Formula; Space group; Case; Method; Remark; Result; experimental value
ScFeCo2C; P4/mmm; -; HSE06; -; "average DOS within approximately ±0.4 eV of the Fermi level 0.212 states/eV per atom; near-E_F spin polarization -2.45 %; maximum atom-resolved spin moment 2.477 Bohr magnetons"; -
monoclinic In2AgBa2(010) surface; C2/m, No. 12; 7.8 Å film; HISS; -; average DOS within approximately ±0.2 eV of the Fermi level 0.540 states/eV per atom; -
cubic H8N2ClF; F-43m, No. 216; at 7.5 GPa; HSE06; -; calculated E_g (direct) 8.145 eV; -
orthorhombic NbYO4; Cmcm, No. 63; -; GGA-PBEsol; -; average volume per atom 16.1 Å³/atom; NbYO4 (C2/c): volume = 12.22 Å³/atom (diffraction)
Zr2Ni(110)/Ga4GeO8(20-1) interface; -; -; r²SCAN+rVV10; this method failed a lab check: work of separation; work of separation 1.80 J/m2; -
Sc3Hf4TiN8; R-3m; -; r²SCAN; -; "C_abs/V of a small sphere in water (400–700 nm) 49 μm²/μm³; C_abs/V of a small sphere in water (700–1350 nm) 2.5 μm²/μm³"; -
Ag3TaSSe3; R3m; -; GGA-PBEsol; -; electron band mass 0.45 m_0; -
monoclinic SnZnAg2Te3S; Cm, No. 8; valence-band holes; HSE06 with spin–orbit coupling; -; "thermopower at room temperature for a doping level of 1e+18 cm⁻³ 384 uV/K; thermopower at room temperature for a doping level of 1e+19 cm⁻³ 216 uV/K; thermopower at room temperature for a doping level of 1e+20 cm⁻³ 110 uV/K; thermopower at room temperature for a doping level of 1e+21 cm⁻³ 50 uV/K"; -
rhombohedral TbRbTe2; R-3m, No. 166; -; r²SCAN+rVV10; 4f levels left out; "convex hull distance ΔE_hull 0.0 meV per atom; mass per unit volume 5.62 g cm⁻³; formation energy with SOC -1.644 eV atom⁻¹"; -
PbZrO3; R-3c; +1.5% shear strain between [1-100] and [0001]; SevenNet-0+D3(BJ) (machine-learned potential); -; "energy difference ΔE with respect to the unstrained lattice -0.668 meV per atom; τ_shear 0.087 GPa"; -
O0.6667Hf0.3333 glass; -; bromine interstitial, mean over sites; HSE06; "this method failed its lab check; a learned potential made the glass"; "(+/0) CTL above the VBM 2.45 eV; (+/0) CTL below the CBM 3.16 eV; (0/−) CTL above the VBM 1.46 eV; (0/−) CTL below the CBM 4.16 eV; (+/−) CTL above the VBM 1.95 eV; (+/−) CTL below the CBM 3.66 eV"; -
triclinic C2H7GdO8S; P-1, No. 2; -; r²SCAN+rVV10; -; total magnetic moment per atom 0.37 μB per atom; -
Cu2PuBr8; C2/m; -; HSE06; -; calculated direct band gap 1.35 eV; -
rhombohedral Y8PSe4S3; R-3m, No. 166; -; r²SCAN; -; centre of gravity of the occupied S 3p states with respect to the Fermi energy -5.68 eV; -
monoclinic YCaBa2Te4; P2/m, No. 10; -; r²SCAN+rVV10; -; "V_zz(Ca) 0.34 ×10²¹ V/m²; asymmetry parameter of the electric field gradient at Ca 0.36; Ca quadrupolar coupling magnitude 0.336 MHz; highest NQR transition frequency for Ca 0.071 MHz; V_zz(Y) -0.69 ×10²¹ V/m²; asymmetry parameter of the electric field gradient at Y 0.77"; -
orthorhombic CaSr2AsN; Imma, No. 74; negative charge carriers (e⁻); r²SCAN with spin–orbit coupling; The undoped crystal's own electrons and holes change the coefficient by 10 μV/K or more up to 10¹⁸ per cm³ at 900 K, and the second set's often at heavier doping and lower temperature too. Those values hang on the gap, and on giving electrons and holes the same relaxation time. r2SCAN usually makes a gap too narrow. HSE06 gives these bands a gap of 1.09 eV; "(PF/τ)_max (300 K) 3.1 ×10¹⁰ W/(m K² s); (PF/τ)_max (600 K) 11 ×10¹⁰ W/(m K² s); (PF/τ)_max (900 K) 23 ×10¹⁰ W/(m K² s)"; -
Ti3VN4; Pm-3m; dilute As solute; r²SCAN; it replaces N; "dissolution enthalpy under solute-saturated conditions 4.28 eV; volume change 14.3 Å³ per solute atom"; -
hexagonal VLiS2; P63/mmc, No. 194; -; HSE06; -; calculated direct band gap 1.70 eV; -
tetragonal MgLi2GeSe4; I-42m, No. 121; -; HSE06; -; calculated E_g 2.72 eV; -
orthorhombic BeSeO3·H2O; P212121, No. 19; chlorine on the oxygen site, site 4a at 0.23 0.42 0.14; r²SCAN with HSE06 band edges; -; "zero-phonon line for hole capture in charge state -1 3.50 eV; reorganisation energy λ for hole capture by a centre of charge -1 1.09 eV; mean phonon energy ħω for hole capture at q = -1 105 meV; classical barrier ΔE_b for non-radiative hole capture in the -1 charge state 1.33 eV; PL peak position for radiative hole capture by the -1 charge state 2.41 eV; PL FWHM (300 K, hole capture, initial charge -1) 0.81 eV"; -
tetragonal Pb2RbBr5; I4/mcm, No. 140; -; r²SCAN+rVV10; without LO-TO splitting; highest Γ-point phonon frequency 147 cm⁻¹; -
tetragonal Ag3Au2; I4/mmm, No. 139; indium on the silver site (next to 8 Ag and 4 Au), 1 in 15; r²SCAN+SOC; doubtful: it includes the strain energy of another functional's geometry; substitution energy E_sub -0.25 eV; -
hexagonal Cu11Ir; P-62m, No. 189; -; SevenNet-l3i5 (machine-learned potential); -; "Voigt–Reuss–Hill shear modulus 43.03 GPa; E_Hill 118.8 GPa; second-order elastic constant C11 233.1 GPa; second-order elastic constant C12 164.1 GPa; second-order elastic constant C13 112.0 GPa; second-order elastic constant C33 255.9 GPa"; -
tetragonal Al8Cu4Ba; I4/mmm, No. 139; -; r²SCAN; -; "V_zz(Ba) 2.52 ×10²¹ V/m²; asymmetry parameter of the electric field gradient at Ba 0.00; Ba quadrupolar coupling magnitude 14.4 MHz; highest NQR transition frequency for Ba 7.20 MHz; V_zz(Cu) -2.10 ×10²¹ V/m²; asymmetry parameter of the electric field gradient at Cu 0.66"; -